Computed values

2H β-GaSe(0001) surface | r2SCAN+rVV10 | surface χ (semilocal DFT): 3.86 eV | semilocal ionisation potential IP = E_vac − E_V: 5.13 eV [experiment: GaSe (P-6m2): surface ionisation energy = 5.4 eV (ultraviolet photoemission in ultrahigh vacuum); GaSe (phase not stated): surface electron affinity = 3.35 eV]
MgMo3F20 (C2/m), (100) surface | r2SCAN+U+rVV10 | surface χ (semilocal DFT): 6.49 eV | semilocal ionisation potential IP = E_vac − E_V: 10.52 eV
GdScO2 (R-3m), (01-12) surface | r2SCAN meta-GGA | surface χ (semilocal DFT): 2.52 eV | semilocal ionisation potential IP = E_vac − E_V: 3.02 eV
monoclinic scandium oxide (ScO2) (C2/m), (11-1) surface plane | r2SCAN+rVV10 (remark: about 0.6 eV more on a face of like energy) | surface χ (semilocal DFT): 2.38 eV | semilocal ionisation potential IP = E_vac − E_V: 6.34 eV